Computed values

KB5O6(OH)4·2H2O (Aea2), electrons; r2SCAN + SOC; Seebeck coefficient at 600 K and a carrier concentration of 1e+18 cm⁻³: -516 μV/K; Seebeck coefficient at 600 K and a carrier concentration of 1e+19 cm⁻³: -320 μV/K; Seebeck coefficient at 600 K and a carrier concentration of 1e+20 cm⁻³: -142 μV/K
In$_9$Zn$_2$Ca$_3$ (Immm, no. 71); DFT (r2SCAN); Ca 3d projected DOS at the Fermi level (states/eV per Ca atom): 0.33; Zn 3d projected DOS at the Fermi level (states/eV per Zn atom): 0.009; In 5s projected DOS at the Fermi level (states/eV per In atom): 0.088; In 5p projected DOS at the Fermi level (states/eV per In atom): 0.27
GaInZnO$_4$ (R3m, no. 160), interstitial sodium, in the growth limit that most favours this defect; r2SCAN with HSE06 band edges; formation energy E$_f$ of the defect with charge +1 for a Fermi level at the top of the valence band: -1.04 eV; formation energy E$_f$ of the defect with charge 0 for a Fermi level at the top of the valence band: 1.94 eV
GaIn$_4$PAs$_4$ (Cm, no. 8), antimony substitutional on arsenic (site 4 of 4), 8.33% Sb doping; hybrid DFT (HSE06); calculated largest eigenvalue gap in the neighborhood of the Fermi level: 0.579 eV; calculated ε(lowest unoccupied) − ε(highest occupied): 0.579 eV
Nb$_7$Sr$_9$O$_{24}$ (R$\bar{3}$, no. 148); DFT (r2SCAN) (remark: the magnetic order is undecided); largest atom-resolved magnetic moment: 0.23 Bohr magnetons; magnetisation μ$_{0M}$: 0.01 T; abs(P(E$_F$)): 23 %; energy of the lowest non-ferromagnetic order relative to the ferromagnetic state: 4 meV per magnetic atom
CdKSb (P4/nmm, no. 129); r2SCAN + SOC (remark: The undoped crystal's own electrons and holes change the coefficient by 10 μV/K or more up to 10²⁰ per cm³ at 300 K, up to 10²⁰ at 600 K and up to 10²⁰ at 900 K, and the second set's often at heavier doping and lower temperature too. Those values, of which some even have their sign reversed, hang on the gap, and on giving electrons and holes the same relaxation time. r2SCAN usually makes a gap too narrow. HSE06 gives these bands a gap of 0.14 eV); S$_{undoped}$(300 K) with DOS scattering: -120 μV/K; S$_{undoped}$(600 K) with DOS scattering: -111 μV/K; S$_{undoped}$(900 K) with DOS scattering: -103 μV/K
YPd2Sn (Fm-3m), at 5 GPa; DFT (PBEsol); average volume per atom: 18 Å3/atom; vs experiment: YPd2Sn (Fm-3m) at ambient pressure: volume = 18.96 Å³/atom (diffraction)
VZrSr$_2$O$_6$ (P$\bar{1}$, no. 2); r2SCAN+U; ρ: 5.41 g/cm³
Rh$_4$Cr (I4/m, no. 87), +1% uniaxial deformation along [100]; SevenNet-0 (machine-learned potential); average volume per atom: 14 Å3/atom
CaRhIn4 (Pmma); DFT (r2SCAN); bulk modulus B$_0$: 68 GPa
RhKO$_3$ (R$\bar{3}$, no. 148); DFT (r2SCAN); hull distance: 44 meV per atom; energy of cohesion: 4.06 eV/atom; ρ: 4.37 g/cm³
IrCa$_6$Sr$_2$ (Fm$\bar{3}$m, no. 225); DFT (r2SCAN); Im ε$_{inter}$ at ħω = 3 eV: 3.6; Im ε$_{inter}$ at ħω = 5 eV: 2.4
Mn4FeGe (Cmmm); DFT (r2SCAN); net magnetic moment μ: 0.0 μB/atom
Y$_2$S$_3$O$_{12}$ (C2/c, no. 15); DFT (r2SCAN); yttrium 4d occupation number per atom: 1.1; VBM-referenced center of mass of the occupied Y 4d partial DOS: -4.48 eV; sulfur 3p occupation number per atom: 1.2; VBM-referenced center of mass of the occupied S 3p partial DOS: -6.41 eV; oxygen 2p occupation number per atom: 4.9; VBM-referenced center of mass of the occupied O 2p partial DOS: -3.05 eV
Ruddlesden–Popper V$_2$Sr$_3$O$_7$, double counting: following, kelvin: 600; r2SCAN+DMFT at 600 K, paramagnetic; energy gap from paramagnetic DMFT: 0.0 eV
TiOS (P2$_1$/m, no. 11); r2SCAN+rVV10 (remark: elastically unstable); elastic stiffness constant C$_{44}$: -2.6 GPa; elastic stiffness constant C$_{55}$: 1.8 GPa; elastic stiffness constant C$_{66}$: 78.9 GPa; elastic stiffness constant C$_{15}$: 1.7 GPa; elastic stiffness constant C$_{25}$: -0.1 GPa; elastic stiffness constant C$_{35}$: -0.2 GPa
Ba$_2$CuP$_2$O$_8$ (C2/m, no. 12), temp. 300 K; DFT (r2SCAN); κ$_L$ along a in a single 100 nm grain: 1.9 W m-1 K-1; lattice thermal conductivity κ$_L$ of an individual 100 nm crystallite along the b axis: 2.6 W m-1 K-1; lattice contribution to the thermal conductivity along c within one grain of size 100 nm: 1.9 W m-1 K-1
R3m MoS2(0001) on P3121 AlPO4(0001); r2SCAN+rVV10 with HSE06 band edges; valence band offset (MoS$_2$ relative to AlPO$_4$): 2.65 eV; conduction band offset (MoS$_2$ relative to AlPO$_4$): -3.78 eV
InPdLa$_4$ (F$\bar{4}$3m, no. 216); DFT (r2SCAN); La 5d projected DOS at the Fermi level (states/eV per La atom): 1.01; La 4f projected DOS at the Fermi level (states/eV per La atom): 0.11; Pd 4d projected DOS at the Fermi level (states/eV per Pd atom): 0.14; In 5s projected DOS at the Fermi level (states/eV per In atom): 0.030; In 5p projected DOS at the Fermi level (states/eV per In atom): 0.45
Ga$_2$Ag$_2$Te$_3$Se (C2, no. 5); HSE06 + SOC; Seebeck coefficient at zero doping and T = 600 K: -605 μV/K; Seebeck coefficient at zero doping and T = 900 K: -407 μV/K
VBa$_2$O$_4$ (I4/mmm, no. 139), (100) plane strained biaxially by +3%, remaining dimensions unchanged; hybrid DFT (HSE06); lowest zone-centre optic mode frequency (negative when imaginary): -202.8 cm^-1
TaAl3 on AlP(001); DFT (r2SCAN); γ$_{int}$: 1.29 J/m2
amorphous As–Sb–Te (20 at.% As, 11 at.% Sb and 69 at.% Te); r2SCAN+rVV10 (remark: a learned potential made the glass); harmonic specific heat at 100 K: 0.176 kJ/(kg K); harmonic specific heat at 150 K: 0.195 kJ/(kg K); harmonic specific heat at 200 K: 0.203 kJ/(kg K); harmonic specific heat at 250 K: 0.207 kJ/(kg K); harmonic specific heat at 300 K: 0.209 kJ/(kg K); harmonic specific heat at 400 K: 0.211 kJ/(kg K)
wurtzite BeO (P6$_3$mc, no. 186), complex formed by interstitial hydrogen and a lithium substitutional on beryllium; hybrid DFT (HSE06); total magnetic moment in charge state +1: 1 Bohr magnetons; total magnetic moment in charge state 0: 0 Bohr magnetons; total magnetic moment in charge state -2: 0 Bohr magnetons